Calculated properties

formula & space group & case & experiment & functional & cell volume per atom [Å^3/atom] \\
\hline
Mg$_{24}$Zn$_{4}$CrV$_{3}$O$_{32}$ & Fmmm & - & - & r2SCAN+U & 9.5 \\
stannous sulfate (SnSO$_{4}$) & P$\bar{1}$ & - & SnSO4 (Pnma): volume = 13.87 Å³/atom (diffraction) & r2SCAN+rVV10 & 14.0 \\
chalcopyrite magnesium germanium arsenide & - & - & - & optB86b-vdW & 25.3 \\
SrGd$_{2}$O$_{4}$ & Pnma & - & volume = 15.12 Å³/atom (diffraction) & DFT-r2SCAN & 15.1 \\
Cs2TlMnCl6 & Fm-3m & - & - & PET-OMat-S (machine-learned potential) & 32.0 \\
NiGeF$_{4}$ & C2/c & at a pressure of 3 GPa & - & DFT-HSE06 & 12.4 \\
K$_{3}$Ag$_{2}$F$_{6}$ & I4/mmm & - & - & DFT-r2SCAN & 17.6 \\
Sr$_{5}$Se$_{2}$S$_{2}$Te & Cm & - & - & PET-MAD-S 1.6 (machine-learned potential) & 30.8 \\
GaAl$_{4}$As$_{4}$Bi & I$\bar{4}$m2 & - & - & DFT-r2SCAN & 24.5 \\
AsInPbCl6 & P312 & - & - & DFT-PBEsol & 30.7 \\
Au$_{2}$P$_{2}$TeSe$_{3}$ & P1 & - & - & rVV10 & 25.6 \\
Cs$_{2}$RbBr$_{3}$F$_{6}$ & C2/m & - & - & PET-MAD-S 1.6 (machine-learned potential) & 29.4 \\